Measurements on Lu3Fe5O12 (Ia-3d, 160 atoms per cell, X-ray diffraction) yield a unit cell volume of 1854 Å³.
By experiment, one obtains for LiCoPO4 (Pnma, 28 atoms per cell, 298 K, diffraction) a unit cell volume of 283.3 Å³.